DFT results

When In2O3 (space group C2/m) is calculated with DFT-r2SCAN, the volume is 12.3 Å³/atom. When In2O3 (R-3c) is measured, the volume is 12.61 Å³/atom (diffraction).

When YbSbO₄ (space group I4₁/amd) is calculated with HLE17 (remark: 4f levels left out), the computed band gap is 2.96 eV.

We ran DFT-r2SCAN on LaMnCuGe₂ (space group I-4m2) and found that its quadrupole coupling size (Mn) is 14.3 MHz, its highest NQR line (Mn) is 4.30 MHz, its field gradient Vzz (Cu) is 0.03 ×10²¹ V/m², its field gradient Vzz (Ge) is 9.61 ×10²¹ V/m², its field gradient's asymmetry (Ge) is 0.77 and its quadrupole coupling size (Ge) is 45.5 MHz.

We ran DFT-r2SCAN on YFeCo3B (space group P6/mmm) and found that its electrons per atom (filled shells, Y 4d) is 2.3, its band centre from the Fermi level (filled shells, Y 4d) is -2.79 eV, its electrons per atom (filled shells, Fe 3d) is 6.6, its band centre from the Fermi level (filled shells, Fe 3d) is -3.20 eV, its electrons per atom (filled shells, Co 3d) is 7.8 and its band centre from the Fermi level (filled shells, Co 3d) is -2.50 eV.

We ran r2SCAN+SOC on holes in C₆H₆N₄O₃Pb (space group P-1) and found that its Seebeck coefficient at 900 K (doping 1e+18 per cm³) is 778 μV/K, its Seebeck coefficient at 900 K (doping 1e+19 per cm³) is 580 μV/K, its Seebeck coefficient at 900 K (doping 1e+20 per cm³) is 381 μV/K and its Seebeck coefficient at 900 K (doping 1e+21 per cm³) is 181 μV/K.

When a random solid solution of Zn₀.₆₃₃Sn₀.₃₆₇O (space group P6₃mc) is calculated with DFT-r2SCAN (remark: The cell didn't keep the structure that is given, since its atoms moved up to 1.8 Å from their sites, the atoms of one kind of site moved 0.42 Å together and it was strained by 6%, so its values are those of a distorted form), the mixing energy is -61.2 meV/atom, the interaction parameter is -0.527 eV per shared site, the density is 5.92 g/cm³ and the volume above Vegard's law is -2.2 %.

When the Cs₂IrClBr₅(100) surface (space group I4mm) (7.4 Å film) is calculated with DFT-PBEsol, the density of states within about 0.2 eV of the Fermi level is 0.835 states/eV per atom, the spin polarisation near the Fermi level is -75.07 % and the largest spin moment on one atom is 0.526 μB.

When CoMnSeO₆ (space group C2/c) is calculated with r2SCAN+U, the elastic constant (C44) is 44.2 GPa, the elastic constant (C55) is 77.3 GPa, the elastic constant (C66) is 118 GPa, the elastic constant (C15) is 27.7 GPa, the elastic constant (C25) is -0.7 GPa and the elastic constant (C35) is 35.9 GPa.

When C₇H₇CuINO (space group P2₁2₁2₁) is calculated with r2SCAN+rVV10, the field gradient Vzz (N) is -7.16 ×10²¹ V/m², the field gradient's asymmetry (N) is 0.34, the quadrupole coupling size (N) is 3.54 MHz, the highest NQR line (N) is 2.95 MHz, the field gradient Vzz (Cu) is -5.38 ×10²¹ V/m² and the field gradient's asymmetry (Cu) is 0.44.

We ran DFT-r2SCAN on NaGa₄N₄H (space group P3m1) (temperature: 300) and found that its lattice thermal conductivity along c at 300 K by the Boltzmann equation in r2SCAN is 4.20 W/(m K).

We ran HSE06+SOC on CaRh₂Ge₂ (space group I4/mmm) and found that its undoped conductivity over relaxation time (a, 300 K) is 360 ×10¹⁸ per Ω m s, its undoped conductivity over relaxation time (a, 600 K) is 360 ×10¹⁸ per Ω m s, its undoped conductivity over relaxation time (a, 900 K) is 360 ×10¹⁸ per Ω m s, its undoped conductivity over relaxation time (c, 300 K) is 710 ×10¹⁸ per Ω m s, its undoped conductivity over relaxation time (c, 600 K) is 710 ×10¹⁸ per Ω m s and its undoped conductivity over relaxation time (c, 900 K) is 700 ×10¹⁸ per Ω m s.

When LaLuPt₂ (space group Amm2) is calculated with DFT-PBEsol, the volume is 22.3 Å³/atom.

When Ti₂PdZn₈ (space group C2/m) is calculated with DFT-r2SCAN, the elastic constant (C11) is 174 GPa, the elastic constant (C12) is 96.0 GPa, the elastic constant (C13) is 58.1 GPa, the elastic constant (C22) is 159 GPa, the elastic constant (C23) is 87.7 GPa and the elastic constant (C33) is 203 GPa.

When Nb₃Co₂Si (space group Fd-3m) is calculated with DFT-r2SCAN, the vibrational free energy (50 K) is 38 meV/atom, the vibrational free energy (100 K) is 36 meV/atom, the vibrational free energy (200 K) is 21 meV/atom, the vibrational free energy (298 K) is -5 meV/atom, the vibrational free energy (600 K) is -123 meV/atom and the vibrational free energy (1000 K) is -339 meV/atom.

We ran DFT-r2SCAN on CaAu₂Ga₅ (space group Immm) and found that its field gradient Vzz (Ca) is 2.76 ×10²¹ V/m², its field gradient's asymmetry (Ca) is 0.02, its quadrupole coupling size (Ca) is 2.72 MHz and its highest NQR line (Ca) is 0.583 MHz.

When BaAg₂Sn (space group R-3m) is calculated with DFT-r2SCAN, the nearest neighbours (Ag–Sn) is 2.85 Å and the nearest neighbours (Ba–Ag) is 3.36 Å.

When BaNi₅ (space group P6/mmm) is calculated with DFT-r2SCAN, the unscreened plasma energy of free electrons is 3.77 eV, the least unscreened plasma energy over polarisations is 3.60 eV, the lowest plasmon is 16.92 eV, the plasmonic quality −ε1/ε2 at 633 nm is 0.29, the sunlight absorbed by an opaque piece is 40 % and the daylight through a 10 nm film is 25 %.

We ran r2SCAN+rVV10 on Pt(001) on Hf-ended SrHfO3(010) (orthorhombic perovskite structure) (remark: this method failed a lab check: a work of adhesion's change between two substrates) and found that its work of separation is 1.66 J/m², its work of adhesion (at most twice the metal's surface energy) is 1.66 J/m² and its contact angle is 110 degrees.

We ran DFT-r2SCAN on the (10-10) surface of NiPdSi (space group P-62m) (no spin) and found that its work function is 4.74 eV.

When majindeite (Mg₂Mo₃O₈) is calculated with r2SCAN with the gap of HSE06, with independent particles, the highest principal long-wave refractive index is 2.64 and the energy of the single oscillator that stands for its dispersion is 5.8 eV.

When the Nb₃W₂Mo₂(10-11) surface (space group R-3m) (3.8 Å film) is calculated with HISS, the work function is 4.03 eV.

When amorphous Zr78Si22 oxide is calculated with DFT-r2SCAN (remark: a learned potential made the glass), the static dielectric constant is 19.590.

We ran r2SCAN+rVV10 on BaTa2S6 (space group C2/m) and found that its energy of formation is -1.32 eV/atom.

We ran DFT-r2SCAN on Ba2Pt2InSn3 (space group Cm) and found that its states at the Fermi level per eV per atom of its element (Ba 5d) is 0.34, its states at the Fermi level per eV per atom of its element (Pt 5d) is 0.21, its states at the Fermi level per eV per atom of its element (In 5s) is 0.067, its states at the Fermi level per eV per atom of its element (In 5p) is 0.35, its states at the Fermi level per eV per atom of its element (Sn 5s) is 0.043 and its states at the Fermi level per eV per atom of its element (Sn 5p) is 0.36.